Computed values

formula & symmetry & system & functional & remark & result & expt. \\
\hline
Sr2Ir3Sn & R-3m & - & r2SCAN meta-GGA & - & E_f -0.38 eV per atom & - \\
CoLaSi3 & I4mm & - & r2SCAN+rVV10 & - & volume per atom 16.6 A^3/atom & - \\
B7ClFe3O13 & R3c & - & r2SCAN+U & - & electron occupation of the 3d subshell per iron atom 6.2; barycentre of the filled part of the Fe 3d band referenced to the valence band edge E_v -3.33 eV; electron occupation of the 2p subshell per boron atom 1.1; barycentre of the filled part of the B 2p band referenced to the valence band edge E_v -6.99 eV; electron occupation of the 2p subshell per oxygen atom 5.0; barycentre of the filled part of the O 2p band referenced to the valence band edge E_v -4.80 eV & - \\
beta-Co2As2O7 & C2/m & - & SevenNet-0 (machine-learned potential) & - & volume per atom 12.4 A^3/atom & Co2As2O7 (P-1): volume 11.81 Å³/atom (295 K, diffraction) \\
ordered Sn0.5Si0.5O2 & I-4 & -3.6% axial strain along [100] at fixed cross-section & PET-OMat-S (machine-learned potential) & - & elastic strain energy 3.658 meV/atom; tension-positive uniaxial stress -1.734 GPa & - \\
amorphous Ge23Te40Se37 & - & - & r2SCAN+rVV10 & a learned potential made the glass & static permittivity ε_s 15.2 & - \\
AsAuO8P2 & C2/m & - & r2SCAN shifted to the HSE06 gap+SOC & - & photon energy hν at the 1 per micron onset of direct absorption 2.94 eV; calculated absorption onset energy minus bandgap 0.21 eV; photon energy hν at the 10 per micron onset of direct absorption 5.93 eV; direct absorption coefficient at 589 nm 0.00 per μm; photovoltaic efficiency limit of a 0.5 μm film from direct optical transitions 5.0 % & - \\
hexagonal MnCoGe & P63/mmc & -1.5% uniaxial strain along [11-20] & SevenNet-0 (machine-learned potential) & - & wavenumber of the lowest-lying optical phonon at the Brillouin zone centre (negative if imaginary) -87.65 cm⁻¹ & - \\
HfZrIn2 & Cmmm & - & r2SCAN meta-GGA & - & DOS(E_F) (with SOC) 0.56 per eV per atom & - \\
NSc2Y & R-3m & - & DFT (PBEsol) & - & volume per atom 19.0 A^3/atom & - \\
IrSc2Si2 & C2/m & - & r2SCAN meta-GGA & - & average interband ε₂ between 800 and 2500 nm 25 & - \\
Ca5Sn2Sb & I4/mcm & - & r2SCAN meta-GGA & - & principal component of the electric field gradient at the tin site 21.2 ×10²¹ V/m²; EFG asymmetry parameter η at the Sn site 0.28; principal component of the electric field gradient at the antimony site 0.32 ×10²¹ V/m²; EFG asymmetry parameter η at the Sb site 0.00; Sb NQCC (absolute value) 4.22 MHz; highest-frequency Sb NQR line 1.27 MHz & - \\
BiO6RuTi & P312 & - & r2SCAN+rVV10 & - & calculated bandgap energy 0.66 eV & - \\
InLiO8W2 & C2/c & - & r2SCAN meta-GGA & - & electron occupation of the 5s subshell per indium atom 0.5; barycentre of the filled part of the In 5s band referenced to the valence band edge E_v -5.29 eV; electron occupation of the 5p subshell per indium atom 0.7; barycentre of the filled part of the In 5p band referenced to the valence band edge E_v -3.79 eV; electron occupation of the 5d subshell per tungsten atom 3.0; barycentre of the filled part of the W 5d band referenced to the valence band edge E_v -3.95 eV & - \\
Cu3Ga2Ti5 & P3m1 & - & r2SCAN meta-GGA & - & a 2.854 Å; lattice parameter c 21.63 Å; ρ 6.197 g/cm^3; avg. NN distance r_NN 2.672 Å & - \\
LiGd2OsO6 & P21/c & - & r2SCAN meta-GGA & - & E_f -2.68 eV per atom & - \\
Ba3Cu2O5Sc2Se2 & I4/mmm & using the Ba3Sc2Cu2O5S2 cell parameters & HSE06 hybrid DFT & - & wavenumber of the lowest-lying optical phonon at the Brillouin zone centre (negative if imaginary) 51.34 cm⁻¹ & - \\
AlBLi2O4 & P2_1/c & 300 K & r2SCAN meta-GGA & - & lattice thermal conductivity along the a axis 6.2 W m⁻¹ K⁻¹; lattice contribution to the b-axis thermal conductivity 9.8 W m⁻¹ K⁻¹; κ_lat (c axis) 7.3 W m⁻¹ K⁻¹ & - \\
KMnO8P2 & P-1 & - & r2SCAN+U & - & calculated bandgap energy 0.41 eV & - \\
Nd4O7S3Si2 & I4_1/amd & - & r2SCAN meta-GGA & - & nearest-neighbour Si–O distance 1.63 Å; nearest-neighbour Nd–O distance 2.39 Å; nearest-neighbour Nd–S distance 2.86 Å & - \\
Fe3Si2O8 & P21/c & - & r2SCAN+U & - & effective mass m_n* for electrons 13° away from the a axis 10 m₀; electron effective mass at 13° from c* 32 m₀ & - \\
MnO4P & P-1 & - & HSE06 hybrid DFT & - & largest unsigned sphere-projected magnetic moment among manganese sites 3.27 μB & - \\
GaSbO4 & P2/c & - & DFT (PBEsol) & - & volume per atom 10.7 A^3/atom & - \\
ordered Cs0.5Rb0.5OsO4 & C2/m & - & r2SCAN+rVV10 & - & N_v at 300 K 6.6e+20 cm⁻³; VB1–VB2 splitting in the spin channel of the VBM 0.00 eV & - \\
C3Hf5N3Ti & P3m1 & neutral vacancy on the N sublattice (V_N) (site 1 of 3), 36 atoms per supercell, pure elements as reference & SevenNet-0 (machine-learned potential) & - & E_form 3.12 eV & - \\
F5HfRb & Cmce & F self-interstitial (F_i) & r2SCAN with HSE06 band edges & - & trap level E_t − E_v (+1/0) 1.12 eV; trap depth E_c − E_t (+1/0) 7.99 eV; trap level E_t − E_v (0/-1) 2.72 eV; trap depth E_c − E_t (0/-1) 6.39 eV & - \\
As4Ni6Y & P-6m2 & - & r2SCAN meta-GGA & - & electron occupation of the 4d subshell per yttrium atom 2.4; electron occupation of the 3d subshell per nickel atom 8.9; mean energy of the filled nickel 3d states measured from the Fermi level -2.27 eV; electron occupation of the 4s subshell per arsenic atom 1.6; mean energy of the filled arsenic 4s states measured from the Fermi level -12.53 eV; electron occupation of the 4p subshell per arsenic atom 3.8 & - \\
As4Ni3PdTi2Zr & Pm & - & r2SCAN meta-GGA & - & 11 component of the elastic stiffness tensor in Voigt notation 212 GPa; 12 component of the elastic stiffness tensor in Voigt notation 101 GPa; 13 component of the elastic stiffness tensor in Voigt notation 96.4 GPa; 22 component of the elastic stiffness tensor in Voigt notation 222 GPa; 23 component of the elastic stiffness tensor in Voigt notation 110 GPa; 33 component of the elastic stiffness tensor in Voigt notation 261 GPa & - \\
Ba2Pd6SbSn & C2/m & neutral vacancy on the Ba sublattice (V_Ba), 30 atoms per supercell, pure elements as reference & r2SCAN meta-GGA & - & E_form 4.13 eV & - \\
ordered Ba0.5Sr0.5MgSi & P4mm & 300 K & r2SCAN meta-GGA & - & median mean free path of heat-carrying phonons 50 nm; median group velocity of heat-carrying phonons 2.6 km/s; thermal-conductivity-weighted median phonon lifetime 18 ps & - \\
Cl5Cs2HgNa & Cmc2_1 & - & r2SCAN+rVV10 & - & principal component of the electric field gradient at the sodium site 0.96 ×10²¹ V/m²; EFG asymmetry parameter η at the Na site 0.86; Na NQCC (absolute value) 2.42 MHz; highest-frequency Na NQR line 1.35 MHz & - \\
amorphous Ta28.57O71.43 (at.%) & - & - & r2SCAN meta-GGA & a learned potential made the glass & low-frequency dielectric constant 22.49; high-frequency relative permittivity 4.44 & - \\